Simulation summary

Calculations on cubic perovskite cesium triiodogermanate (temperature: 300) with PET-MAD, anharmonic (SCPH), at 300 K (on a structure that the potential relaxed and DFT didn't) yield a mean atomic volume at 300 K by SCPH with a machine-learned force field (MLFF) of 44.09 A^3/atom. As measured, CsGeI3 (R3m) has a volume of 42.79 Å³/atom (293 K, diffraction).